Computed values

Q: What does r2SCAN give for Cu6Ni5Pd (Immm)?
A: The average volume per atom is 11 Å³/atom.

Task: estimate the EAM (force field) result for L12-ordered Au3Cu.
Answer: average volume per atom 15 Å³/atom
Experimentally, it has a volume of 15.76 Å³/atom (diffraction).

Task: estimate the r²SCAN+rVV10 result for F2SeZn2 (P-4m2).
Answer: average volume per atom 20 Å³/atom

Q: What does r²SCAN+rVV10 give for K3NaSe6U2 (C2/m)?
A: The average volume per atom is 29 Å³/atom.

Q: What does LDA give for Ge2LaTa2 (I4/mmm)?
A: The average volume per atom is 20 Å³/atom.

Q: What does PBE0 give for Br2Hg3Se2 (C2/m)?
A: The average volume per atom is 32 Å³/atom.
In the lab, it shows a volume of 28.79 Å³/atom (diffraction).

Q: What does r²SCAN+rVV10 give for C9H6O (P212121)?
A: The average volume per atom is 10 Å³/atom.

Task: estimate the PET-OMat-S (machine-learned potential) result for Cu4P5U2 (I4/mmm).
Answer: average volume per atom 16 Å³/atom

Task: estimate the PET-OMAD-S+D3(BJ) (machine-learned potential) result for InS (P63/mmc) (at 8 GPa).
Answer: average volume per atom 22 Å³/atom
In experiments on InS (Pnnm) at ambient pressure, the volume is 23.29 Å³/atom (diffraction).

Q: What does r²SCAN+rVV10 give for PbSr4Te5 (I4/mmm)?
A: The average volume per atom is 37 Å³/atom.

Task: estimate the r2SCAN result for CInYb3 (Pm-3m) (remark: doubtful: two programs disagree under PBEsol).
Answer: average volume per atom 25 Å³/atom

Task: estimate the r2SCAN result for Y2AgHg (Fm-3m).
Answer: average volume per atom 25 Å³/atom

Q: What does r2SCAN give for Bi5Pt3Sn (P31m)?
A: The average volume per atom is 26 Å³/atom.

Task: estimate the r2SCAN result for Ag5Pt (Pmmm).
Answer: average volume per atom 17 Å³/atom

Task: estimate the r2SCAN result for Si2Th3 (P4/mbm).
Answer: average volume per atom 26 Å³/atom
In the lab, Si2Th3 (P4/mbm) shows a volume of 25.50 Å³/atom (diffraction).

Q: What does r²SCAN-L give for HfMgO6Y2 (R-3)?
A: The average volume per atom is 12 Å³/atom.

Q: What does r2SCAN give for FeMn2 (Cmcm)?
A: The average volume per atom is 13 Å³/atom.

Task: estimate the SevenNet-0 (machine-learned potential) result for S2SeTeZn4 (I-4).
Answer: average volume per atom 23 Å³/atom

Task: estimate the optB88-vdW result for H2SeSr2 (P-3m1).
Answer: average volume per atom 23 Å³/atom

Task: estimate the PBEsol result for AgAlMg2Se4 (I-42m) (under biaxial strain of +1.6% in the (001) plane).
Answer: average volume per atom 25 Å³/atom

Task: estimate the HSE06 result for antifluorite potassium oxide.
Answer: average volume per atom 22 Å³/atom
In the lab, it shows a volume of 22.22 Å³/atom (diffraction).

Task: estimate the MACE-MPA-0 (machine-learned potential) result for Al3Ru (P63/mmc) (under biaxial strain of +1% in the (11-20) plane).
Answer: average volume per atom 15 Å³/atom

Q: What does HSE03 give for CoMn2Sn (F-43m) (+1.2% axial strain in the [111] direction)?
A: The average volume per atom is 15 Å³/atom.

Task: estimate the r²SCAN+rVV10 result for Br6KRb2Tl3 (C2/m).
Answer: average volume per atom 37 Å³/atom

Task: estimate the r2SCAN result for Lu2OY2 (P4/mmm).
Answer: average volume per atom 23 Å³/atom

Task: estimate the r2SCAN result for ScGaAl2N4 (Pm) (at 8 GPa).
Answer: average volume per atom 11 Å³/atom

Q: What does r²SCAN+U give for Br8CeCs3Li2 (P-3m1)?
A: The average volume per atom is 39 Å³/atom.

Task: estimate the rev-vdW-DF2 result for neodymium zirconate (Nd2Zr2O7) (Fd-3m).
Answer: average volume per atom 14 Å³/atom
In the lab, it shows a volume of 13.86 Å³/atom (diffraction).

Q: What does r2SCAN give for Rb4AgH5 (R-3m)?
A: The average volume per atom is 22 Å³/atom.

Task: estimate the r2SCAN result for Ca2ClO4P (Pbcm).
Answer: average volume per atom 15 Å³/atom
Measurements on it find a volume of 14.60 Å³/atom (diffraction).

Q: What does r2SCAN give for As3Cs5O10 (P41212)?
A: The average volume per atom is 21 Å³/atom.

Q: What does r2SCAN give for barium stannate (BaSnO3) (R-3) (under 15 GPa)?
A: The average volume per atom is 14 Å³/atom.
Measurements on BaSnO3 (Pm-3m) at ambient pressure find a volume of 13.87 Å³/atom (diffraction).